First-principles data

| crystal | symmetry | case | functional | average volume per atom [A^3/atom] | expt. |
|---|---|---|---|---|---|
| TiGaSb | P4/nmm, tetragonal | - | r²SCAN | 19 | - |
| Sc<sub>8</sub>GaAl<sub>2</sub> | Immm, orthorhombic | - | r²SCAN | 22 | - |
| SrCu3Ga2 | Cmcm | - | r²SCAN | 18 | - |
| Y<sub>2</sub>IrGe<sub>2</sub> | C2/m, monoclinic | - | HSE | 21 | - |
| C<sub>3</sub>H<sub>5</sub>Br<sub>5</sub>NNb | Pna2<sub>1</sub>, orthorhombic | - | HSE06+D3(BJ) | 19 | - |
| CH3O3 | P21/c | - | r2SCAN+rVV10 | 8 | volume = 8.75 Å³/atom (100 K, diffraction) |
| Hf<sub>3</sub>Ti<sub>6</sub>CN<sub>2</sub> | C2/m, monoclinic | - | HSE | 15 | - |
| TaMoGa | I4mm, tetragonal | - | DFT-LDA | 16 | - |
| Zr3HgO | Cmcm | - | r2SCAN+rVV10 | 18 | - |
| InTi<sub>2</sub>RuO<sub>5</sub> | Pm, monoclinic | - | r2SCAN+U | 13 | - |
| CoNi<sub>2</sub>Pd | P4/mmm, tetragonal | -2% biaxial strain in the (001) plane | MACE-MPA-0 (machine-learned potential) | 12 | - |
| Sr3Co2O6 | C2/m | - | r2SCAN+U | 14 | - |
| C<sub>2</sub>BiO<sub>3</sub> | C2/m, monoclinic | -1.6% biaxial strain in the (100) plane | MACE-MPA-0+D3(BJ) (machine-learned potential) | 14 | - |
| VNiIrPt | Pmmm, orthorhombic | - | MACE-MPA-0 (machine-learned potential) | 14 | - |
| Cs<sub>2</sub>SiS<sub>3</sub> | C2/m, monoclinic | - | r²SCAN | 34 | - |
| MgZn<sub>2</sub>F<sub>6</sub> | P-31m, trigonal | at 16 GPa | GGA-PBEsol | 10 | - |
| ordered Sn<sub>0.125</sub>Si<sub>0.375</sub>Ge<sub>0.5</sub> | Pm, monoclinic | - | r²SCAN | 23 | - |
| nickel niobate (NiNb<sub>2</sub>O<sub>6</sub>) | Pbcn, orthorhombic | - | MS2 | 11 | volume = 11.09 Å³/atom (diffraction) |
| AuLaO<sub>2</sub> | P6<sub>3</sub>/mmc, hexagonal | - | PET-MAD-S 1.6 (machine-learned potential) | 16 | - |
| Ni<sub>2</sub>Ag<sub>2</sub>Cu<sub>3</sub>Al<sub>3</sub> | Cm, monoclinic | - | r²SCAN | 14 | - |
| FeIn(AsO4)2 | I-4m2 | - | r2SCAN+U | 11 | - |
| zinc-blende Si<sub>0.5</sub>Ge<sub>0.5</sub> | - | +2.4% biaxial strain in the (111) plane | r²SCAN | 22 | - |
| NbMo14Cr | P4/mmm | - | r²SCAN | 16 | - |
| Pr<sub>6</sub>Pd<sub>13</sub>Cd<sub>4</sub> | Im-3m, cubic | - | r²SCAN | 21 | - |